1. Cu3Au-type AuAg₃: PET-OMAD-S (machine-learned potential) Voigt–Reuss–Hill shear modulus 41.59 GPa, polycrystalline Young's modulus (Hill) 112.1 GPa, single-crystal elastic constant C11 161.4 GPa, single-crystal elastic constant C12 103.4 GPa, single-crystal elastic constant C44 52.93 GPa, Poisson's ratio (Voigt–Reuss–Hill average) 0.348
2. Cs2FCl (R-3m): GGA-PBEsol Voigt–Reuss–Hill shear modulus 7.94 GPa, polycrystalline Young's modulus (Hill) 20.90 GPa, single-crystal elastic constant C11 26.79 GPa, single-crystal elastic constant C12 13.37 GPa, single-crystal elastic constant C13 15.38 GPa
3. CdHgSSe (#156): PET-OMAD-S (machine-learned potential) Voigt–Reuss–Hill shear modulus 14.00 GPa, polycrystalline Young's modulus (Hill) 38.63 GPa, single-crystal elastic constant C11 73.27 GPa, single-crystal elastic constant C12 47.50 GPa, single-crystal elastic constant C13 38.60 GPa, single-crystal elastic constant C33 85.28 GPa
4. cristobalite-type BPO4 (I-4): GGA-PBEsol Voigt–Reuss–Hill shear modulus 59.66 GPa, polycrystalline Young's modulus (Hill) 132.5 GPa, single-crystal elastic constant C11 144.4 GPa, single-crystal elastic constant C12 -37.97 GPa, single-crystal elastic constant C13 43.67 GPa
5. B3 BeSe: GGA-PBEsol Voigt–Reuss–Hill shear modulus 53.80 GPa, polycrystalline Young's modulus (Hill) 131.8 GPa, single-crystal elastic constant C11 131.6 GPa, single-crystal elastic constant C12 54.28 GPa, single-crystal elastic constant C44 67.12 GPa
6. rocksalt KF: GGA-PBEsol Voigt–Reuss–Hill shear modulus 18.28 GPa, polycrystalline Young's modulus (Hill) 46.46 GPa, single-crystal elastic constant C11 71.57 GPa, single-crystal elastic constant C12 14.92 GPa, single-crystal elastic constant C44 13.53 GPa, highest Γ-point phonon frequency of the simulation cell 202.6 1/cm; vs experiment: shear modulus 16.4 GPa, Young's modulus 41 GPa, C11 64.85 GPa (single crystal, 298 K), C12 14.6 GPa (single crystal, 300 K), C44 12.73 GPa (single crystal, 200 K)
7. MgZnO₂ (#8): PET-OMAD-S (machine-learned potential) Voigt–Reuss–Hill shear modulus 41.01 GPa, polycrystalline Young's modulus (Hill) 111.2 GPa, highest Γ-point phonon frequency of the simulation cell 537.6 1/cm, ΔE_mix vs. P63mc ZnO and P63mc MgO -5.961 meV/atom, Poisson's ratio (Voigt–Reuss–Hill average) 0.356, longitudinal acoustic velocity (polycrystalline average) 6.561 km/s
8. rhombohedral Al₄C₃ (#166), ε_biax = +1% in the (0001) plane: GGA-PBEsol Voigt–Reuss–Hill shear modulus 111.0 GPa, polycrystalline Young's modulus (Hill) 268.8 GPa, single-crystal elastic constant C11 307.0 GPa, single-crystal elastic constant C12 105.7 GPa, single-crystal elastic constant C13 50.87 GPa
9. Li (Fm-3m): PET-OMAD-S (machine-learned potential) Voigt–Reuss–Hill shear modulus 6.42 GPa, polycrystalline Young's modulus (Hill) 16.62 GPa, single-crystal elastic constant C11 17.19 GPa, single-crystal elastic constant C12 11.55 GPa, single-crystal elastic constant C44 11.04 GPa, Poisson's ratio (Voigt–Reuss–Hill average) 0.294; vs experiment: Li (Im-3m): shear modulus 4.22 GPa; Li (bcc, Im-3m): Young's modulus 11 GPa (298 K), Poisson's ratio 0.362 (298 K, annealed)
10. anti-Ruddlesden-Popper Ba4Sb2O (I4/mmm): GGA-PBEsol Voigt–Reuss–Hill shear modulus 22.37 GPa, polycrystalline Young's modulus (Hill) 56.27 GPa, single-crystal elastic constant C11 79.27 GPa, single-crystal elastic constant C12 19.72 GPa, single-crystal elastic constant C13 21.57 GPa
11. Be₃ZnO₄ (#38): SevenNet-0 (machine-learned potential) Voigt–Reuss–Hill shear modulus 78.96 GPa, polycrystalline Young's modulus (Hill) 204.6 GPa
12. AlIn5P6 (Cm): SevenNet-l3i5 (machine-learned potential) Voigt–Reuss–Hill shear modulus 38.41 GPa, polycrystalline Young's modulus (Hill) 95.69 GPa, Poisson's ratio (Voigt–Reuss–Hill average) 0.246, Vickers hardness (empirical model) 5.800 GPa, longitudinal acoustic velocity (polycrystalline average) 5.165 km/s, transverse wave speed c_T in a polycrystalline solid 3.000 km/s
13. TiNbC₂ (#141): PET-OMAD-S (machine-learned potential) Voigt–Reuss–Hill shear modulus 155.2 GPa, polycrystalline Young's modulus (Hill) 387.1 GPa, single-crystal elastic constant C11 548.5 GPa, single-crystal elastic constant C12 109.0 GPa, single-crystal elastic constant C13 111.3 GPa, single-crystal elastic constant C33 534.1 GPa
14. CrB-type CaSi: PET-OMAD-S (machine-learned potential) Voigt–Reuss–Hill shear modulus 41.00 GPa, polycrystalline Young's modulus (Hill) 98.13 GPa, Poisson's ratio (Voigt–Reuss–Hill average) 0.197, longitudinal acoustic velocity (polycrystalline average) 6.644 km/s, transverse wave speed c_T in a polycrystalline solid 4.083 km/s, Debye temperature from elastic constants 471.7 K
15. HfMoN₂ (#187): PET-OMAD-S (machine-learned potential) Voigt–Reuss–Hill shear modulus 170.9 GPa, polycrystalline Young's modulus (Hill) 428.1 GPa, single-crystal elastic constant C11 515.5 GPa, single-crystal elastic constant C12 149.9 GPa, single-crystal elastic constant C13 170.8 GPa, single-crystal elastic constant C33 591.7 GPa
16. AlB2-type YB₂: PET-OMAD-S (machine-learned potential) Voigt–Reuss–Hill shear modulus 139.6 GPa, polycrystalline Young's modulus (Hill) 321.5 GPa, single-crystal elastic constant C11 329.1 GPa, single-crystal elastic constant C12 50.47 GPa, single-crystal elastic constant C13 78.29 GPa, single-crystal elastic constant C33 312.6 GPa
17. B2 PdCu (#221): MACE-MPA-0 (machine-learned potential) Voigt–Reuss–Hill shear modulus 44.55 GPa, polycrystalline Young's modulus (Hill) 121.2 GPa, single-crystal elastic constant C11 160.9 GPa, single-crystal elastic constant C12 135.3 GPa, single-crystal elastic constant C44 95.64 GPa, Poisson's ratio (Voigt–Reuss–Hill average) 0.360
18. InBPSb (#160): PET-MAD-S 1.6 (machine-learned potential) Voigt–Reuss–Hill shear modulus 47.98 GPa, polycrystalline Young's modulus (Hill) 119.2 GPa, single-crystal elastic constant C11 142.2 GPa, single-crystal elastic constant C12 41.83 GPa, single-crystal elastic constant C13 36.33 GPa, single-crystal elastic constant C33 183.8 GPa
19. InGa₃Sb₄ (#215): GGA-PBEsol Voigt–Reuss–Hill shear modulus 26.77 GPa, polycrystalline Young's modulus (Hill) 67.92 GPa, highest Γ-point phonon frequency of the simulation cell 208.9 1/cm, ΔE_mix vs. F4̄3m GaSb and F4̄3m InSb 13.06 meV/atom, Poisson's ratio (Voigt–Reuss–Hill average) 0.268, Vickers hardness (empirical model) 4.043 GPa
20. alpha-CuGaO₂, 15 GPa: PET-OMAD-S (machine-learned potential) Voigt–Reuss–Hill shear modulus 50.29 GPa, polycrystalline Young's modulus (Hill) 140.6 GPa, single-crystal elastic constant C11 310.3 GPa, single-crystal elastic constant C12 140.0 GPa, single-crystal elastic constant C13 159.4 GPa, single-crystal elastic constant C33 636.3 GPa
21. rock-salt KCl (Fm-3m): PET-OMAD-S (machine-learned potential) Voigt–Reuss–Hill shear modulus 9.80 GPa, polycrystalline Young's modulus (Hill) 24.87 GPa, single-crystal elastic constant C11 41.25 GPa, single-crystal elastic constant C12 6.20 GPa, single-crystal elastic constant C44 6.51 GPa, highest Γ-point phonon frequency of the simulation cell 139.7 1/cm; vs experiment: shear modulus 10.2 GPa (polycrystal, 99% dense), Young's modulus 24 GPa (single crystal, 298 K, forged), C11 40.5 GPa (sylvite, single crystal, 298 K), C12 7.11 GPa (cubic, single crystal, 298 K), C44 6.25 GPa (single crystal, 293 K, ultrasonic)
22. AuAlGa (F-43m): PET-OMAD-S (machine-learned potential) Voigt–Reuss–Hill shear modulus 19.71 GPa, polycrystalline Young's modulus (Hill) 55.28 GPa, highest Γ-point phonon frequency of the simulation cell 259.0 1/cm, ΔE_mix vs. Fm3̄m AuGa₂ and Fm3̄m AuAl₂ 1.373 meV/atom, Poisson's ratio (Voigt–Reuss–Hill average) 0.403, longitudinal acoustic velocity (polycrystalline average) 3.683 km/s
23. double perovskite Cs₂AgInBr₆, at the lattice parameters of Cs₂AgBiBr₆: r²SCAN Voigt–Reuss–Hill shear modulus 3.19 GPa, polycrystalline Young's modulus (Hill) 8.99 GPa, single-crystal elastic constant C11 17.12 GPa, single-crystal elastic constant C12 16.28 GPa, single-crystal elastic constant C44 8.70 GPa
24. wurtzite InP (P63mc): GFN1-xTB (tight binding) Voigt–Reuss–Hill shear modulus 25.04 GPa, polycrystalline Young's modulus (Hill) 66.88 GPa, single-crystal elastic constant C11 102.2 GPa, single-crystal elastic constant C12 53.12 GPa, single-crystal elastic constant C13 43.17 GPa, single-crystal elastic constant C33 126.6 GPa; vs experiment: InP (F-43m): shear modulus 34.3 GPa (isotropic average of measured elastic constants), Young's modulus 86 GPa